Simulation summary

aluminum orthotantalate (Pnc2), 600 K by r²SCAN -> lattice thermal conductivity (k_L) 4.0 W/m-K, lattice thermal conductivity without isotope scattering 4.0 W/m-K, phonon thermal conductivity for a grain size of 100 nm 3.2 W/m-K, phonon thermal diffusivity D_ph 1.1 mm²/s, C_V 3.70 MJ/(m³ K), anharmonic linewidth/frequency (heat-capacity-weighted, %) 4.5
y-YPS, 300 K by r²SCAN -> lattice contribution to the thermal conductivity parallel to a 7.1 W/m-K, b-direction phonon thermal conductivity k_ph 8.1 W/m-K, κ_ph ∥ c 7.2 W/m-K; vs measured: Y2Si2O7 (C2/m): thermal conductivity 6.5 W/(m K) (polycrystal, 295 K, TDTR on single grains), thermal conductivity 6.3 W/(m K) (polycrystal, 295 K, steady-state thermoreflectance)
PbTi3O7 (P2_1/m), 300 K by r²SCAN -> lattice contribution to the thermal conductivity parallel to a 2.4 W/m-K, b-direction phonon thermal conductivity k_ph 4.1 W/m-K, κ_ph ∥ c 1.8 W/m-K
zinc chromite (Fd-3m), 300 K by r2SCAN+U -> lattice thermal conductivity (k_L) 46 W/m-K, lattice thermal conductivity without isotope scattering 48 W/m-K, phonon thermal conductivity for a grain size of 100 nm 17 W/m-K, phonon thermal diffusivity D_ph 16 mm²/s, C_V 2.91 MJ/(m³ K), anharmonic linewidth/frequency (heat-capacity-weighted, %) 0.54
VO(PO4) (P4/n), at 600 K by r2SCAN+rVV10 -> lattice thermal conductivity (k_L) 4.9 W/m-K, lattice thermal conductivity without isotope scattering 4.9 W/m-K, phonon thermal conductivity for a grain size of 100 nm 4.3 W/m-K, phonon thermal diffusivity D_ph 1.5 mm²/s, C_V 3.16 MJ/(m³ K), anharmonic linewidth/frequency (heat-capacity-weighted, %) 3.2
LaY3Sc4O12 (Pm), at 300 K by r²SCAN -> lattice thermal conductivity (k_L) 3.0 W/m-K, lattice thermal conductivity without isotope scattering 3.0 W/m-K, phonon thermal conductivity for a grain size of 100 nm 2.2 W/m-K, phonon thermal diffusivity D_ph 1.1 mm²/s, C_V 2.63 MJ/(m³ K), anharmonic linewidth/frequency (heat-capacity-weighted, %) 3.5
BiGeSbO6 (P312), at 300 K by r²SCAN -> lattice contribution to the thermal conductivity parallel to a 7.0 W/m-K, b-direction phonon thermal conductivity k_ph 7.0 W/m-K, κ_ph ∥ c 4.9 W/m-K
ordered Cd0.5Zn0.5Te (Cm), 300 K by r2SCAN+rVV10 -> lattice thermal conductivity (k_L) 4.8 W/m-K, lattice thermal conductivity without isotope scattering 4.9 W/m-K, phonon thermal conductivity for a grain size of 100 nm 2.4 W/m-K, phonon thermal diffusivity D_ph 3.7 mm²/s, C_V 1.29 MJ/(m³ K), anharmonic linewidth/frequency (heat-capacity-weighted, %) 1.6; vs measured: Cd0.5Zn0.5Te (alloy, F-43m): thermal conductivity 2.473 W/(m K) (295 K, photopyroelectric diffusivity and effusivity)
MgSiS3 (P21/m), at 600 K by r2SCAN+rVV10 -> b-direction phonon thermal conductivity k_ph 5.8 W/m-K
monoclinic Cu2SiS3 (Cc), at 300 K by r²SCAN -> lattice contribution to the thermal conductivity parallel to a 3.8 W/m-K, b-direction phonon thermal conductivity k_ph 3.8 W/m-K, κ_ph ∥ c 4.6 W/m-K; vs measured: thermal conductivity 1.2 W/(m K) (low-temperature allotrope, polycrystal, 298 K)
BiCr3(BO3)4 (R32), at 300 K by r2SCAN+U -> lattice thermal conductivity (k_L) 9.2 W/m-K, lattice thermal conductivity without isotope scattering 9.2 W/m-K, phonon thermal conductivity for a grain size of 100 nm 6.3 W/m-K, phonon thermal diffusivity D_ph 3.5 mm²/s, C_V 2.60 MJ/(m³ K), anharmonic linewidth/frequency (heat-capacity-weighted, %) 0.97
Al4GeS7 (Pmn2_1), 300 K by r²SCAN -> lattice contribution to the thermal conductivity parallel to a 0.57 W/m-K, b-direction phonon thermal conductivity k_ph 0.67 W/m-K, κ_ph ∥ c 0.79 W/m-K
Dy2SnS5 (Pbam), 600 K by r²SCAN -> lattice contribution to the thermal conductivity parallel to a 1.3 W/m-K, b-direction phonon thermal conductivity k_ph 1.8 W/m-K, κ_ph ∥ c 2.3 W/m-K
CuAlSiSe4 (I-4), 600 K by r²SCAN -> lattice thermal conductivity (k_L) 2.8 W/m-K, lattice thermal conductivity without isotope scattering 2.9 W/m-K, phonon thermal conductivity for a grain size of 100 nm 1.7 W/m-K, phonon thermal diffusivity D_ph 1.6 mm²/s, C_V 1.74 MJ/(m³ K), anharmonic linewidth/frequency (heat-capacity-weighted, %) 3.5
PdO2 (R-3m), at 600 K by r2SCAN+rVV10 -> lattice thermal conductivity (k_L) 90 W/m-K, lattice thermal conductivity without isotope scattering 98 W/m-K, phonon thermal conductivity for a grain size of 100 nm 47 W/m-K, phonon thermal diffusivity D_ph 27 mm²/s, C_V 3.30 MJ/(m³ K), anharmonic linewidth/frequency (heat-capacity-weighted, %) 0.53
Mn2VSe6 (C2/m), 600 K by r2SCAN+rVV10 (remark: metallic, and in good metals electrons carry most of the heat; the lattice part leaves out scattering by electrons, so may be too high) -> lattice contribution to the thermal conductivity parallel to a 1.6 W/m-K, b-direction phonon thermal conductivity k_ph 3.8 W/m-K, κ_ph ∥ c 1.4 W/m-K
KZn4AsP2 (R-3m), 300 K by r²SCAN -> lattice contribution to the thermal conductivity parallel to a 2.1 W/m-K, b-direction phonon thermal conductivity k_ph 2.1 W/m-K, κ_ph ∥ c 0.76 W/m-K
CuScZrS4 (Imma), 600 K by r²SCAN -> lattice thermal conductivity (k_L) 2.5 W/m-K, lattice thermal conductivity without isotope scattering 2.5 W/m-K, phonon thermal conductivity for a grain size of 100 nm 1.7 W/m-K, phonon thermal diffusivity D_ph 1.3 mm²/s, C_V 2.00 MJ/(m³ K), anharmonic linewidth/frequency (heat-capacity-weighted, %) 5.5
FrLaF4 (Pnma), 300 K by r²SCAN -> lattice contribution to the thermal conductivity parallel to a 1.5 W/m-K, b-direction phonon thermal conductivity k_ph 2.3 W/m-K, κ_ph ∥ c 1.0 W/m-K
MgZn2WN4 (I-42m), 300 K by r²SCAN -> lattice contribution to the thermal conductivity parallel to a 37 W/m-K, b-direction phonon thermal conductivity k_ph 37 W/m-K, κ_ph ∥ c 41 W/m-K
La2Ti4O11 (C2/c), 600 K by r²SCAN -> lattice thermal conductivity (k_L) 1.9 W/m-K, lattice thermal conductivity without isotope scattering 1.9 W/m-K, phonon thermal conductivity for a grain size of 100 nm 1.7 W/m-K, phonon thermal diffusivity D_ph 0.61 mm²/s, C_V 3.02 MJ/(m³ K), anharmonic linewidth/frequency (heat-capacity-weighted, %) 7.6
ordered Ba0.5Sr0.5S (P4/nmm), 300 K by r2SCAN+rVV10 -> lattice thermal conductivity (k_L) 5.3 W/m-K, lattice thermal conductivity without isotope scattering 5.4 W/m-K, phonon thermal conductivity for a grain size of 100 nm 3.1 W/m-K, phonon thermal diffusivity D_ph 4.0 mm²/s, C_V 1.32 MJ/(m³ K), anharmonic linewidth/frequency (heat-capacity-weighted, %) 1.9
CaNi3(CO3)4 (R32), at 300 K by r2SCAN+U -> lattice contribution to the thermal conductivity parallel to a 2.7 W/m-K, b-direction phonon thermal conductivity k_ph 2.7 W/m-K
ordered Mg0.5Cd0.5S (Pna2_1), 300 K by r²SCAN -> lattice contribution to the thermal conductivity parallel to a 6.7 W/m-K, b-direction phonon thermal conductivity k_ph 7.0 W/m-K, κ_ph ∥ c 7.2 W/m-K
CaP (P-62m), at 600 K by r²SCAN -> lattice thermal conductivity (k_L) 4.2 W/m-K, lattice thermal conductivity without isotope scattering 4.2 W/m-K, phonon thermal conductivity for a grain size of 100 nm 3.3 W/m-K, phonon thermal diffusivity D_ph 2.5 mm²/s, C_V 1.68 MJ/(m³ K), anharmonic linewidth/frequency (heat-capacity-weighted, %) 2.6
BaPdTeO6 (P312), at 600 K by r²SCAN -> lattice contribution to the thermal conductivity parallel to a 4.9 W/m-K, b-direction phonon thermal conductivity k_ph 4.9 W/m-K, κ_ph ∥ c 2.2 W/m-K
scheelite lithium yttrium tetrafluoride, 600 K by r²SCAN -> lattice thermal conductivity (k_L) 2.9 W/m-K, lattice thermal conductivity without isotope scattering 2.9 W/m-K, phonon thermal conductivity for a grain size of 100 nm 2.5 W/m-K, phonon thermal diffusivity D_ph 0.89 mm²/s, C_V 3.32 MJ/(m³ K), anharmonic linewidth/frequency (heat-capacity-weighted, %) 5.2
Ca2Ge7O16 (P-4b2), 600 K by r²SCAN -> lattice thermal conductivity (k_L) 1.7 W/m-K, lattice thermal conductivity without isotope scattering 1.7 W/m-K, phonon thermal conductivity for a grain size of 100 nm 1.6 W/m-K, phonon thermal diffusivity D_ph 0.54 mm²/s, C_V 3.11 MJ/(m³ K), anharmonic linewidth/frequency (heat-capacity-weighted, %) 3.4
ordered Ba0.5Sr0.25Ca0.25S (P2/m), 600 K by r2SCAN+rVV10 -> lattice contribution to the thermal conductivity parallel to a 2.2 W/m-K, b-direction phonon thermal conductivity k_ph 2.5 W/m-K, κ_ph ∥ c 2.2 W/m-K
MgZrN2 (Pnma), 300 K by r²SCAN -> lattice contribution to the thermal conductivity parallel to a 17 W/m-K, b-direction phonon thermal conductivity k_ph 34 W/m-K, κ_ph ∥ c 14 W/m-K
ordered TiGe0.5Si0.5 (P2_1/m), 600 K by r²SCAN (remark: metallic, and in good metals electrons carry most of the heat; by r2SCAN, their part is 27 W/(m K) at 300 K; the lattice part leaves out scattering by electrons, so may be too high) -> lattice contribution to the thermal conductivity parallel to a 7.7 W/m-K, b-direction phonon thermal conductivity k_ph 9.9 W/m-K, κ_ph ∥ c 7.8 W/m-K
CuAlSnSe4 (I-4), at 300 K by r2SCAN+rVV10 -> lattice thermal conductivity (k_L) 5.1 W/m-K, lattice thermal conductivity without isotope scattering 5.2 W/m-K, phonon thermal conductivity for a grain size of 100 nm 2.5 W/m-K, phonon thermal diffusivity D_ph 3.2 mm²/s, C_V 1.58 MJ/(m³ K), anharmonic linewidth/frequency (heat-capacity-weighted, %) 1.3